DFT results

According to r²SCAN with HSE06 band edges, fluorine at the oxygen position (FO) in cubic antiperovskite Ca3GeO in No. 221 (remark: further charges may be stable) has a trap level E_t − E_v (1+/0) of 0.48 eV and a donor ionization energy (1+/0) of 0.00 eV.
According to r²SCAN+U, MgMn3TiO8 in No. 1 has a largest sphere-integrated spin magnetisation of 3.30 Bohr magnetons.
At the hybrid DFT (HSE06) level, LiMgP in No. 62 shows a computed VBM–CBM gap of 2.2 eV. Measurements on LiMgP (cubic MgAgAs type (C1b, half-Heusler), F-43m) find a band gap of 2.3 eV (powder, 300 K, UV-Vis diffuse reflectance).
According to DFT (r2SCAN), ordered NbW0.75Mo0.25 in No. 47 has an absorption cross section per unit volume of a small sphere in water from 400 to 700 nm of 12 μm²/μm³ and an absorption cross section per unit volume of a small sphere in water from 700 to 1350 nm of 3.9 μm²/μm³.